Q: What does r²SCAN+U give for VSiO(PO₄)₂ in P4/ncc, No. 130?
A: The constant-volume heat capacity at 50 K is 27 J/(mol K), the constant-volume heat capacity at 100 K is 74 J/(mol K), the constant-volume heat capacity at 200 K is 150 J/(mol K), the constant-volume heat capacity at 298 K is 199 J/(mol K), the constant-volume heat capacity at 600 K is 272 J/(mol K) and the constant-volume heat capacity at 1000 K is 303 J/(mol K).

Task: estimate the r²SCAN result for Ba₂Gd(BO₃)₂Cl in P2₁/m, No. 11.
Answer: constant-volume heat capacity at 50 K 64 J/(mol K), constant-volume heat capacity at 100 K 126 J/(mol K), constant-volume heat capacity at 200 K 185 J/(mol K), constant-volume heat capacity at 298 K 216 J/(mol K), constant-volume heat capacity at 600 K 264 J/(mol K) and constant-volume heat capacity at 1000 K 284 J/(mol K)

Q: What does r²SCAN+rVV10 give for K₄HgAs₂ in R-3m, No. 166?
A: The constant-volume heat capacity at 50 K is 95.9 J/(mol K), the constant-volume heat capacity at 100 K is 144.2 J/(mol K), the constant-volume heat capacity at 200 K is 165.9 J/(mol K), the constant-volume heat capacity at 298 K is 170.1 J/(mol K), the constant-volume heat capacity at 600 K is 173.6 J/(mol K) and the constant-volume heat capacity at 1000 K is 174.3 J/(mol K).

Task: estimate the r²SCAN result for LaCoGe₂ in Cmcm, No. 63.
Answer: constant-volume heat capacity at 50 K 32.8 J/(mol K), constant-volume heat capacity at 100 K 68.8 J/(mol K), constant-volume heat capacity at 200 K 90.0 J/(mol K), constant-volume heat capacity at 298 K 95.2 J/(mol K), constant-volume heat capacity at 600 K 98.4 J/(mol K) and constant-volume heat capacity at 1000 K 99.2 J/(mol K)

Task: estimate the r²SCAN result for Bi₂Ta₃S₆ in P6₃/mcm, No. 193.
Answer: constant-volume heat capacity at 50 K 75 J/(mol K), constant-volume heat capacity at 100 K 138 J/(mol K), constant-volume heat capacity at 200 K 216 J/(mol K), constant-volume heat capacity at 298 K 244 J/(mol K), constant-volume heat capacity at 600 K 266 J/(mol K) and constant-volume heat capacity at 1000 K 272 J/(mol K)

Q: What does r²SCAN give for BaIr₂B₂ in I4/mmm, No. 139?
A: The constant-volume heat capacity at 50 K is 33.5 J/(mol K), the constant-volume heat capacity at 100 K is 60.5 J/(mol K), the constant-volume heat capacity at 200 K is 87.5 J/(mol K), the constant-volume heat capacity at 298 K is 102.5 J/(mol K), the constant-volume heat capacity at 600 K is 118.0 J/(mol K) and the constant-volume heat capacity at 1000 K is 122.0 J/(mol K).

Task: estimate the r²SCAN+rVV10 result for CrPS4 in P-1.
Answer: constant-volume heat capacity at 50 K 24.6 J/(mol K), constant-volume heat capacity at 100 K 61.8 J/(mol K), constant-volume heat capacity at 200 K 106.8 J/(mol K), constant-volume heat capacity at 298 K 126.0 J/(mol K), constant-volume heat capacity at 600 K 142.8 J/(mol K) and constant-volume heat capacity at 1000 K 147.0 J/(mol K)

Task: estimate the r²SCAN result for manganese(II) hexacyanoruthenate(II) (Mn₂Ru(CN)₆) in P-31m, No. 162.
Answer: constant-volume heat capacity at 50 K 44 J/(mol K), constant-volume heat capacity at 100 K 116 J/(mol K), constant-volume heat capacity at 200 K 213 J/(mol K), constant-volume heat capacity at 298 K 261 J/(mol K), constant-volume heat capacity at 600 K 314 J/(mol K) and constant-volume heat capacity at 1000 K 342 J/(mol K)

Task: estimate the r²SCAN result for Cu₂Al₂TeSe₃ in C2, No. 5.
Answer: constant-volume heat capacity at 50 K 64.8 J/(mol K), constant-volume heat capacity at 100 K 122.4 J/(mol K), constant-volume heat capacity at 200 K 169.6 J/(mol K), constant-volume heat capacity at 298 K 184.8 J/(mol K), constant-volume heat capacity at 600 K 195.2 J/(mol K) and constant-volume heat capacity at 1000 K 198.4 J/(mol K)

Q: What does r²SCAN+U give for Ba₂NbVO₆ in I4/mmm, No. 139?
A: The constant-volume heat capacity at 50 K is 33 J/(mol K), the constant-volume heat capacity at 100 K is 89 J/(mol K), the constant-volume heat capacity at 200 K is 166 J/(mol K), the constant-volume heat capacity at 298 K is 202 J/(mol K), the constant-volume heat capacity at 600 K is 235 J/(mol K) and the constant-volume heat capacity at 1000 K is 244 J/(mol K).

Task: estimate the r²SCAN+rVV10 result for WMo₃Se₄S₄ in P3m1, No. 156.
Answer: constant-volume heat capacity at 50 K 43 J/(mol K), constant-volume heat capacity at 100 K 130 J/(mol K), constant-volume heat capacity at 200 K 228 J/(mol K), constant-volume heat capacity at 298 K 263 J/(mol K), constant-volume heat capacity at 600 K 289 J/(mol K) and constant-volume heat capacity at 1000 K 295 J/(mol K)

Task: estimate the r²SCAN+rVV10 result for 4H-PbI2 in P63mc.
Answer: constant-volume heat capacity at 50 K 55.2 J/(mol K), constant-volume heat capacity at 100 K 68.7 J/(mol K), constant-volume heat capacity at 200 K 73.2 J/(mol K), constant-volume heat capacity at 298 K 74.1 J/(mol K), constant-volume heat capacity at 600 K 74.7 J/(mol K) and constant-volume heat capacity at 1000 K 74.7 J/(mol K)
When PbI2 (P-3m1) is measured, the heat capacity is 77.36 J/(mol K) (298 K).

Q: What does r²SCAN+U give for SrCaMnGaO₅ in C2, No. 5?
A: The constant-volume heat capacity at 50 K is 26.1 J/(mol K), the constant-volume heat capacity at 100 K is 79.2 J/(mol K), the constant-volume heat capacity at 200 K is 146.7 J/(mol K), the constant-volume heat capacity at 298 K is 179.1 J/(mol K), the constant-volume heat capacity at 600 K is 210.6 J/(mol K) and the constant-volume heat capacity at 1000 K is 219.6 J/(mol K).

Task: estimate the r²SCAN result for Cu2ZnSiTeSe3 in Cm.
Answer: constant-volume heat capacity at 50 K 68.0 J/(mol K), constant-volume heat capacity at 100 K 129.6 J/(mol K), constant-volume heat capacity at 200 K 173.6 J/(mol K), constant-volume heat capacity at 298 K 186.4 J/(mol K), constant-volume heat capacity at 600 K 196.0 J/(mol K) and constant-volume heat capacity at 1000 K 198.4 J/(mol K)

Q: What does r²SCAN give for Na₂CrTi₂Se₆ in P-1, No. 2?
A: The constant-volume heat capacity at 50 K is 81 J/(mol K), the constant-volume heat capacity at 100 K is 180 J/(mol K), the constant-volume heat capacity at 200 K is 244 J/(mol K), the constant-volume heat capacity at 298 K is 260 J/(mol K), the constant-volume heat capacity at 600 K is 271 J/(mol K) and the constant-volume heat capacity at 1000 K is 273 J/(mol K).

Q: What does r²SCAN give for niobium tin carbide MAX phase (Nb2SnC) in P6₃/mmc, No. 194?
A: The constant-volume heat capacity at 50 K is 20.0 J/(mol K), the constant-volume heat capacity at 100 K is 49.2 J/(mol K), the constant-volume heat capacity at 200 K is 73.6 J/(mol K), the constant-volume heat capacity at 298 K is 84.4 J/(mol K), the constant-volume heat capacity at 600 K is 95.2 J/(mol K) and the constant-volume heat capacity at 1000 K is 98.0 J/(mol K).

Q: What does r²SCAN+U give for AlCrMoO₆ in P4₂nm, No. 102?
A: The constant-volume heat capacity at 50 K is 9.0 J/(mol K), the constant-volume heat capacity at 100 K is 42.3 J/(mol K), the constant-volume heat capacity at 200 K is 113.4 J/(mol K), the constant-volume heat capacity at 298 K is 156.6 J/(mol K), the constant-volume heat capacity at 600 K is 203.4 J/(mol K) and the constant-volume heat capacity at 1000 K is 216.0 J/(mol K).

Task: estimate the r²SCAN+U result for MnCrTi(PO₄)₃ in R3c, No. 161.
Answer: constant-volume heat capacity at 50 K 38 J/(mol K), constant-volume heat capacity at 100 K 112 J/(mol K), constant-volume heat capacity at 200 K 223 J/(mol K), constant-volume heat capacity at 298 K 292 J/(mol K), constant-volume heat capacity at 600 K 387 J/(mol K) and constant-volume heat capacity at 1000 K 423 J/(mol K)

Task: estimate the r²SCAN result for Cs₂PtC₂ in P-3m1, No. 164.
Answer: constant-volume heat capacity at 50 K 58.0 J/(mol K), constant-volume heat capacity at 100 K 76.5 J/(mol K), constant-volume heat capacity at 200 K 95.0 J/(mol K), constant-volume heat capacity at 298 K 104.0 J/(mol K), constant-volume heat capacity at 600 K 114.5 J/(mol K) and constant-volume heat capacity at 1000 K 120.0 J/(mol K)

Q: What does r²SCAN give for Li₁₀Zn₄O₉ in P4₂/nmc, No. 137?
A: The constant-volume heat capacity at 50 K is 37 J/(mol K), the constant-volume heat capacity at 100 K is 126 J/(mol K), the constant-volume heat capacity at 200 K is 313 J/(mol K), the constant-volume heat capacity at 298 K is 421 J/(mol K), the constant-volume heat capacity at 600 K is 527 J/(mol K) and the constant-volume heat capacity at 1000 K is 557 J/(mol K).

Q: What does r²SCAN give for Sr2RhO4 in I41/acd?
A: The constant-volume heat capacity at 50 K is 30.1 J/(mol K), the constant-volume heat capacity at 100 K is 72.8 J/(mol K), the constant-volume heat capacity at 200 K is 123.9 J/(mol K), the constant-volume heat capacity at 298 K is 146.3 J/(mol K), the constant-volume heat capacity at 600 K is 165.9 J/(mol K) and the constant-volume heat capacity at 1000 K is 171.5 J/(mol K).

Task: estimate the r²SCAN+U result for CuCrO2 in R-3m.
Answer: constant-volume heat capacity at 50 K 12.4 J/(mol K), constant-volume heat capacity at 100 K 29.2 J/(mol K), constant-volume heat capacity at 200 K 57.2 J/(mol K), constant-volume heat capacity at 298 K 74.0 J/(mol K), constant-volume heat capacity at 600 K 91.6 J/(mol K) and constant-volume heat capacity at 1000 K 96.8 J/(mol K)
Experimentally, CuCrO2 (R-3m) has a heat capacity of 76.52 J/(mol K) (powder, 298.15 K, DSC and drop calorimetry).

Task: estimate the r²SCAN+rVV10 result for GaAl₃Sb₄ in P-43m, No. 215.
Answer: constant-volume heat capacity at 50 K 63.2 J/(mol K), constant-volume heat capacity at 100 K 116.0 J/(mol K), constant-volume heat capacity at 200 K 167.2 J/(mol K), constant-volume heat capacity at 298 K 183.2 J/(mol K), constant-volume heat capacity at 600 K 195.2 J/(mol K) and constant-volume heat capacity at 1000 K 197.6 J/(mol K)

Task: estimate the r²SCAN+rVV10 result for Ba₂MgAs₂ in Cmc2₁, No. 36.
Answer: constant-volume heat capacity at 50 K 53.5 J/(mol K), constant-volume heat capacity at 100 K 93.0 J/(mol K), constant-volume heat capacity at 200 K 114.5 J/(mol K), constant-volume heat capacity at 298 K 120.0 J/(mol K), constant-volume heat capacity at 600 K 123.5 J/(mol K) and constant-volume heat capacity at 1000 K 124.5 J/(mol K)

Task: estimate the r²SCAN+U result for NiU₃O₁₀ in P-1, No. 2.
Answer: constant-volume heat capacity at 50 K 52 J/(mol K), constant-volume heat capacity at 100 K 134 J/(mol K), constant-volume heat capacity at 200 K 232 J/(mol K), constant-volume heat capacity at 298 K 279 J/(mol K), constant-volume heat capacity at 600 K 326 J/(mol K) and constant-volume heat capacity at 1000 K 340 J/(mol K)

Q: What does r²SCAN+rVV10 give for O'-form phosphoric anhydride (P2O5)?
A: The constant-volume heat capacity at 50 K is 11.9 J/(mol K), the constant-volume heat capacity at 100 K is 37.1 J/(mol K), the constant-volume heat capacity at 200 K is 77.0 J/(mol K), the constant-volume heat capacity at 298 K is 102.9 J/(mol K), the constant-volume heat capacity at 600 K is 144.2 J/(mol K) and the constant-volume heat capacity at 1000 K is 161.7 J/(mol K).
In experiments on P4O10 (hexagonal, R3c), the heat capacity is 211.71 J/(mol K) (298.15 K).

Q: What does r²SCAN+U give for CsVF₄ in P2/c, No. 13?
A: The constant-volume heat capacity at 50 K is 39.0 J/(mol K), the constant-volume heat capacity at 100 K is 74.4 J/(mol K), the constant-volume heat capacity at 200 K is 111.6 J/(mol K), the constant-volume heat capacity at 298 K is 128.4 J/(mol K), the constant-volume heat capacity at 600 K is 143.4 J/(mol K) and the constant-volume heat capacity at 1000 K is 147.6 J/(mol K).

Task: estimate the r²SCAN result for Sr₃Be₂O₅ in P2₁/c, No. 14.
Answer: constant-volume heat capacity at 50 K 38 J/(mol K), constant-volume heat capacity at 100 K 90 J/(mol K), constant-volume heat capacity at 200 K 152 J/(mol K), constant-volume heat capacity at 298 K 185 J/(mol K), constant-volume heat capacity at 600 K 226 J/(mol K) and constant-volume heat capacity at 1000 K 240 J/(mol K)

Q: What does r²SCAN+rVV10 give for Zn3BeTe4 in I-42m?
A: The constant-volume heat capacity at 50 K is 73.6 J/(mol K), the constant-volume heat capacity at 100 K is 132.8 J/(mol K), the constant-volume heat capacity at 200 K is 172.8 J/(mol K), the constant-volume heat capacity at 298 K is 185.6 J/(mol K), the constant-volume heat capacity at 600 K is 196.0 J/(mol K) and the constant-volume heat capacity at 1000 K is 198.4 J/(mol K).

Task: estimate the r²SCAN result for chalcopyrite BeSiAs₂ in I-42d, No. 122.
Answer: constant-volume heat capacity at 50 K 14.8 J/(mol K), constant-volume heat capacity at 100 K 37.6 J/(mol K), constant-volume heat capacity at 200 K 66.8 J/(mol K), constant-volume heat capacity at 298 K 81.2 J/(mol K), constant-volume heat capacity at 600 K 94.4 J/(mol K) and constant-volume heat capacity at 1000 K 97.6 J/(mol K)

Task: estimate the r²SCAN result for Pr2ZrS5 in Pnma.
Answer: constant-volume heat capacity at 50 K 44.0 J/(mol K), constant-volume heat capacity at 100 K 108.8 J/(mol K), constant-volume heat capacity at 200 K 165.6 J/(mol K), constant-volume heat capacity at 298 K 183.2 J/(mol K), constant-volume heat capacity at 600 K 195.2 J/(mol K) and constant-volume heat capacity at 1000 K 197.6 J/(mol K)

Q: What does r²SCAN give for distrontium germanide (Sr₂Ge) in Fm-3m, No. 225?
A: The constant-volume heat capacity at 50 K is 38.7 J/(mol K), the constant-volume heat capacity at 100 K is 62.1 J/(mol K), the constant-volume heat capacity at 200 K is 71.4 J/(mol K), the constant-volume heat capacity at 298 K is 73.2 J/(mol K), the constant-volume heat capacity at 600 K is 74.4 J/(mol K) and the constant-volume heat capacity at 1000 K is 74.7 J/(mol K).